Computed values

crystal & space group & method & volume at 300 K with vibrations by HSE06 [Å³ per atom] & share of the positive part of the expansion at 300 K that modes with a negative Grüneisen parameter cancel, by HSE06 [%] & thermal expansion along a at 300 K by HSE06 [10⁻⁶/K] & thermal expansion along b at 300 K by HSE06 [10⁻⁶/K] & thermal expansion along c at 300 K by HSE06 [10⁻⁶/K] & lowest thermal expansion in any direction at 300 K by HSE06 [10⁻⁶/K] & experimental value \\
\hline
Cu2ZnSiS4 & Pmn21 & first-order quasi-harmonic phonons in HSE06 (with r2SCAN's k-mesh correction) & 18.56 & 0.00 & 8.7 & 14.9 & 9.2 & 8.7 & volume = 18.26 Å³/atom (296 K, diffraction) \\